DFT results

* LiBeN (space group P21/c): HSE volume 8.3 Å³ per atom; vs experiment: volume = 8.58 Å³/atom (diffraction)